Calculated properties

Formula & Symmetry & System & Functional & Volume [Å3/atom] & lab value \\
\hline
monoclinic BePbGeO$_{4}$ & Cm, monoclinic & - & r2SCAN & 13.6 & - \\
δ-CuTi & - & - & PBE & 14.4 & volume = 14.08 Å³/atom (diffraction) \\
NaTaTe2 & P31m & - & r²SCAN+rVV10 & 25.9 & - \\
tetragonal OsTcLaGe$_{2}$ & I$\bar{4}$m2, tetragonal & - & r²SCAN+rVV10 & 18.9 & - \\
Nb2RuH2 & I4/mmm & - & r2SCAN & 10.6 & - \\
orthorhombic CoVTa & Cmcm, orthorhombic & - & r2SCAN & 13.6 & - \\
rhombohedral Cu$_{2}$NiGd & R$\bar{3}$m, rhombohedral & - & PBE & 15.7 & - \\
BaSr2Br5Cl & Pm & - & HSE06 & 30.8 & - \\
CsVO3 & Pbcm & - & PBE & 22.9 & volume = 19.11 Å³/atom (diffraction) \\
monoclinic LaH(CN$_{2}$) & P2$_{1}$/m, monoclinic & - & r²SCAN+rVV10 & 12.9 & - \\
monoclinic NiNa$_{2}$IO$_{6}$ & P2$_{1}$/c, monoclinic & - & r²SCAN+U & 11.0 & - \\
kieserite-type NiSeO$_{4}$·H$_{2}$O & - & - & r²SCAN+U+rVV10 & 10.1 & - \\
monoclinic TaMg$_{2}$N$_{3}$ & Cc, monoclinic & - & PBE & 10.6 & - \\
monoclinic HgAgPS$_{4}$ & Pc, monoclinic & - & r2SCAN & 23.7 & - \\
orthorhombic HfPbS$_{3}$ & Pnma, orthorhombic & - & r²SCAN+rVV10 & 23.5 & volume = 23.40 Å³/atom (diffraction) \\
tetragonal MnSrGe$_{2}$ & I$\bar{4}$m2, tetragonal & - & r2SCAN & 22.1 & - \\
trigonal Ga$_{2}$Rh$_{3}$Zr & P$\bar{3}$m1, trigonal & - & r2SCAN & 14.9 & - \\
SrIn4 & I4/mmm & - & r²SCAN+D3(BJ) & 28.6 & - \\
hexagonal Ta$_{2}$CaB$_{6}$ & P6/mmm, hexagonal & - & PBE & 9.7 & - \\
rock-salt SnTe & Fm-3m & - & r²SCAN+SOC & 32.3 & volume = 31.11 Å³/atom (diffraction) \\
tetragonal molybdenum nitride trichloride & I4/m, tetragonal & - & PBE & 33.6 & MoNCl3 (P-1): volume = 24.49 Å³/atom (diffraction) \\
rhombohedral HfSiC$_{2}$ & R3m, rhombohedral & -1% uniaxial strain along [0001] & PBEsol & 13.0 & - \\
orthorhombic OsLa$_{3}$ & Cmcm, orthorhombic & - & r2SCAN & 31.6 & - \\
garnet-type Ga$_{3}$Sc$_{2}$Pr$_{3}$O$_{12}$ & - & - & r2SCAN & 13.1 & - \\
zircon lutetium orthovanadate & - & - & PBE & 13.1 & volume = 12.80 Å³/atom (298 K, diffraction) \\
trigonal AlInP$_{2}$ & P3m1, trigonal & - & GFN1-xTB (tight binding) & 23.8 & - \\
cubic PbLiF$_{3}$ & Pm$\bar{3}$m, cubic & - & r2SCAN & 11.6 & - \\
SrSeO3 & Pnma & - & r²SCAN+rVV10 & 15.0 & SrSeO3 (P21/m): volume = 15.29 Å³/atom (295 K, diffraction) \\
zinc-blende ZnS & F$\bar{4}$3m, cubic & +3% biaxial strain in the (001) plane & r2SCAN & 20.0 & unstrained ZnS (F-43m): volume = 19.09 Å³/atom (diffraction) \\
WRu2Ag & Fm-3m & - & PBEsol & 14.7 & - \\
VF3 & R-3c & - & r²SCAN+U & 12.6 & volume = 12.95 Å³/atom (diffraction) \\
Ca2Cu2ThSe5 & C2/m & - & r²SCAN+rVV10 & 23.6 & - \\